First-principles data

Within DFT (PBEsol), LuNi2 Laves phase (Fd-3m) is found to have an atomic volume of 14.1 Å^3/atom. Experimentally, it has a volume of 14.81 Å³/atom (diffraction). Mg3Hg3S4Te2 (P3m1) was studied in HISS, where its atomic volume equals 27.2 Å^3/atom. Within r2SCAN+rVV10, MnVTe3 (P21/m) is found to have an atomic volume of 25.3 Å^3/atom. trigonal CsLiNpCl6 (P-31c) was studied in r2SCAN+rVV10, where its atomic volume equals 33.3 Å^3/atom. Within DFT (r2SCAN), CdPd2PtO6 (Cmmm) is found to have an atomic volume of 11.6 Å^3/atom. Within vdW-DF-C09, rhombohedral AuYTe2 (R3m) is found to have an atomic volume of 32.1 Å^3/atom. rhombohedral Ba8PdAu4 (R-3m) was studied in DFT (r2SCAN), where its atomic volume equals 44.8 Å^3/atom. Within r2SCAN+rVV10, C14H14CoN2O8 (P-1) is found to have an atomic volume of 8.7 Å^3/atom. Measurements on it find a volume of 9.29 Å³/atom (293 K, diffraction). Within PET-OMat-S (machine-learned potential), hexagonal Lu6ZnIn2 (P-62m) is found to have an atomic volume of 26.2 Å^3/atom. hexagonal Co6SiGe2 (P-62m) was studied in MACE-MPA-0 (machine-learned potential), where its atomic volume equals 11.3 Å^3/atom. Within DFT (LDA), Mg2Sc2Cu (I4/mmm) (-0.5% uniaxial strain along [100]) is found to have an atomic volume of 19.2 Å^3/atom. Within DFT (r2SCAN), orthorhombic CaLaNi2Pt6B2 (Cmmm) is found to have an atomic volume of 15.7 Å^3/atom. orthorhombic CaAuInAl (Amm2) was studied in DFT (r2SCAN), where its atomic volume equals 21.7 Å^3/atom. monoclinic Na2AcYS4 (P2/m) (at p = 1.5 GPa) was studied in hybrid DFT (HSE06), where its atomic volume equals 24.3 Å^3/atom. orthorhombic SnGeSi4 (Imm2) was studied in DFT (r2SCAN), where its atomic volume equals 22.7 Å^3/atom. V2RhPd3 (Pmm2) was studied in DFT (r2SCAN), where its atomic volume equals 14.2 Å^3/atom. Within DFT (r2SCAN), antifluorite Rb2O (Fm-3m) is found to have an atomic volume of 25.6 Å^3/atom. In the lab, Rb2O (Fm-3m) shows a volume of 25.52 Å³/atom (diffraction). Within PET-OMat-S (machine-learned potential), trigonal Co2Ga2Ge (P-3m1) (biaxially strained by +1% in the (0001) plane) is found to have an atomic volume of 14.0 Å^3/atom. monoclinic Ba5C2F2 (C2/m) was studied in DFT (r2SCAN), where its atomic volume equals 28.2 Å^3/atom. hexagonal Cs3TlPb2(CO3)2AtF3 (P-6m2) was studied in DFT (r2SCAN), where its atomic volume equals 22.4 Å^3/atom. rhombohedral AuSn2 (R-3m) was studied in PET-OMat-S (machine-learned potential), where its atomic volume equals 26.1 Å^3/atom. In the lab, AuSn2 (Pbca) shows a volume of 23.88 Å³/atom (diffraction). Within r2SCAN+U+rVV10, monoclinic KMo2O2Cl7 (C2/c) is found to have an atomic volume of 24.9 Å^3/atom. ZnGeAs2 (C2) was studied in PET-MAD-S 1.6 (machine-learned potential), where its atomic volume equals 22.6 Å^3/atom. Experiment gives ZnGeAs2 (I-42d) a volume of 22.40 Å³/atom (diffraction). tetragonal RbBaAgVSe4 (I-4) was studied in PET-OMat-S (machine-learned potential), where its atomic volume equals 31.0 Å^3/atom. rhombohedral ordered Cd0.4Hg0.6Te (R3m) (biaxially strained by -1% in the (0001) plane) was studied in HISS, where its atomic volume equals 34.2 Å^3/atom. Within hybrid DFT (HSE06), AlB3N3As (R3m) is found to have an atomic volume of 8.9 Å^3/atom. Within DFT (r2SCAN), hexagonal Mg3IrPd2In3 (P-62m) is found to have an atomic volume of 18.5 Å^3/atom. Within rVV10, orthorhombic CuC2N3 (Cmcm) (biaxially strained by -1% in the (010) plane) (remark: doubtful: it relaxed to a cell whose proportions differ from the given one's by over 8%) is found to have an atomic volume of 13.2 Å^3/atom. orthorhombic MgTeMoO6 (P21212) was studied in r2SCAN+rVV10, where its atomic volume equals 12.9 Å^3/atom. As measured, MgTeMoO6 (P21212) has a volume of 13.12 Å³/atom (296 K, diffraction). cubic TaCoRuIn (F-43m) was studied in DFT (r2SCAN), where its atomic volume equals 15.3 Å^3/atom. monoclinic Pb4Sn2S3Se3 (Cm) (biaxially strained by -1.5% in the (100) plane) was studied in DFT (LDA), where its atomic volume equals 25.4 Å^3/atom. Within DFT (r2SCAN), monoclinic Ba4AcIr3O12 (C2/m) is found to have an atomic volume of 15.7 Å^3/atom.